bcc V: theory against experiment

### Lattice constant a
| source | value | notes |
|---|---|---|
| DFT (PBE) | 2.997 Å | calculated |
| r²SCAN+rVV10 | 2.975 Å | calculated |
| rVV10 | 3.008 Å | calculated |
| OFR2 | 2.971 Å | calculated |
| DFT (PBEsol) | 2.959 Å | calculated |
| optB86b-vdW | 2.972 Å | calculated |
| DFT-LDA | 2.926 Å | calculated |
| HSE06 hybrid DFT | 2.983 Å | calculated |
| r2SCAN meta-GGA | 2.983 Å | calculated |
| vdW-DF2 | 3.043 Å | calculated |
| PBE0 | 2.981 Å | calculated |
| rev-vdW-DF2 | 2.974 Å | calculated |
| PBE+D3 | 2.951 Å | calculated |
| LAK | 3.076 Å | calculated |
| lab | 3.028 Å | contains 0.038 wt% O and 0.021 wt% N, X-ray diffraction |
| lab | 3.032 Å | diffraction |

### Heat capacity at 300 K
| source | value | notes |
|---|---|---|
| r2SCAN meta-GGA | 24.65 J/(K mol V) | calculated |
| DFT (PBEsol) | 24.59 J/(K mol V) | calculated |
| DFT-LDA | 24.5 J/(K mol V) | calculated |
| DFT (PBE) | 24.79 J/(K mol V) | calculated |
| lab | 25.4 J/(mol K) | heat capacity |
| lab | 25.6 J/(mol K) | heat capacity, bcc, 293 K |

### Bulk modulus
| source | value | notes |
|---|---|---|
| r²SCAN+rVV10 | 198 GPa | calculated |
| r²SCAN+D4 | 197 GPa | calculated |
| rev-vdW-DF2 | 190 GPa | calculated |
| DFT (PBE) | 182.9 GPa | calculated |
| optB86b-vdW | 191 GPa | calculated |
| MS2 | 196 GPa | calculated |
| BEEF-vdW | 183 GPa | calculated |
| vdW-DF2 | 168 GPa | calculated |
| DFT-LDA | 209.7 GPa | calculated |
| DFT (PBEsol) | 197.8 GPa | calculated |
| vdW-DF3-opt2 | 191 GPa | calculated |
| r²SCAN+D3 | 201 GPa | calculated |
| r2SCAN meta-GGA | 194 GPa | calculated |
| revTPSS | 198 GPa | calculated |
| lab | 158 GPa | - |